At the HSE06 hybrid DFT level, the lithium platinum hydride Li₂PtH₆ [Fm3̄m, #225] shows a computed direct band gap of 5.64 eV, a computed E_g^SOC of 3.87 eV and a computed minimum direct band gap with spin-orbit coupling of 5.48 eV.
According to r2SCAN meta-GGA, Hf2TiNi3PdAs4 [Pm] has a Bader partial charge averaged over Hf sites of 1.68 e, a Bader partial charge averaged over Ti sites of 1.43 e, a Bader partial charge averaged over Ni sites of -0.18 e, a Bader partial charge averaged over Pd sites of -0.50 e and a Bader partial charge averaged over As sites of -0.94 e.
Experimentally, Ag2(NO3)Br (Pnma) has a volume of 16.09 Å³/atom (diffraction). According to r2SCAN meta-GGA, Ag₂(NO₃)Br [Pnma, #62] has a volume per atom of 15.9 A^3/atom.
At the r²SCAN+rVV10 and r²SCAN level, Cu₂BeSiTe₄ [I4̄2m, #121] shows a highest electromechanical coupling k² in the thickness-shear mode of 0.6 %, a largest thin-film piezoelectric coefficient e_31,f of 0.16 C/m² and a max. energy harvesting FoM of 0.2 GPa.